First-principles data

DFT-PBE run on V2WCN2 (P3m1) finished: volume = 9.4 Å³/atom
revPBE run on B2 RuAl (Pm-3m) finished: volume = 13.8 Å³/atom; vs observed: volume 13.39 Å³/atom (diffraction)